BiInSe3 (space group #160) was studied in HSE06+SOC, where its undoped Seebeck coefficient (900 K) equals -58 μV/K.
The point defect S(N) (site 1 of 2) in Zr4AlN3 (space group #194) (1/18 substitution) was studied in optPBE-vdW (remark: doubtful: it includes the strain energy of another functional's geometry), where its substitution energy equals 2.07 eV.
Within r2SCAN+SOC, holes in aluminum fluoride (AlF3) (space group #127) is found to have a highest power factor over relaxation time (300 K) of 18 ×10¹⁰ W/(m K² s) and a highest power factor over relaxation time (600 K) of 29 ×10¹⁰ W/(m K² s).
C34H20F4O2 (space group #2) (pressure: 1.5 GPa) was studied in HSE06+D3(BJ), where its calculated band gap equals 1.62 eV.
As measured, unstrained Mg3BN3 (P63/mmc) has a volume of 12.46 Å³/atom (diffraction). Mg3BN3 (space group P63/mmc) (+1.5% biaxial strain in the (0001) plane) was studied in r2SCANh, where its volume equals 12.6 Å³/atom.
Cu3PTe4 (space group #215) was studied in PBEsol, where its reflectance at 589 nm equals 42.94 %, its refractive index at 589 nm equals 2.581, its extinction coefficient at 589 nm equals 2.296, its refractive index at 193 nm equals 1.346 and its extinction coefficient at 193 nm equals 2.089.
The point defect Si(O) in Zr18.18Al18.18O63.64 glass (at.%) (site average) was studied in HSE06 (remark: this method missed its lab check; a learned potential made the glass; only 3 of 6 sites gave a value), where its vertical level above valence band (charge 0 to -1) equals 5.35 eV, its vertical level below conduction band (charge 0 to -1) equals 0.04 eV, its vertical level above valence band (charge -1 to -2) equals 5.10 eV and its vertical level below conduction band (charge -1 to -2) equals 0.25 eV.
AlSb(100) on a FeAs2(101) substrate was studied in r2SCAN+rVV10, where its work of separation equals 2.06 J/m², its shortest distance across equals 2.46 Å and its interface dipole equals 0.496 eV.
Within HSE06, chlorine pentafluoride (ClF5) (space group #36) is found to have a calculated least direct gap of 5.44 eV.
Within r²SCAN, ordered AlAs0.5P0.5 (space group #122) is found to have a mean on site force constant (Al) of 170 N/m, a mean on site force constant (As) of 183 N/m and a mean on site force constant (P) of 193 N/m.
Within r²SCAN, TaPt2 (space group #63) (at a temperature of 600 K) (remark: metallic, and in good metals electrons carry most of the heat; by r2SCAN, their part is 32 W/(m K) at 300 K; the lattice part leaves out scattering by electrons, so may be too high) is found to have a lattice thermal conductivity (a) of 1.4 W/(m K), a lattice thermal conductivity (b) of 1.4 W/(m K) and a lattice thermal conductivity (c) of 1.4 W/(m K).
LuBi2O4Cl (space group #123) was studied in r²SCAN, where its mean Bader basin volume (Lu) equals 11.6 Å³, its mean Bader basin volume (Bi) equals 19.8 Å³, its mean Bader basin volume (O) equals 13.0 Å³ and its mean Bader basin volume (Cl) equals 28.1 Å³.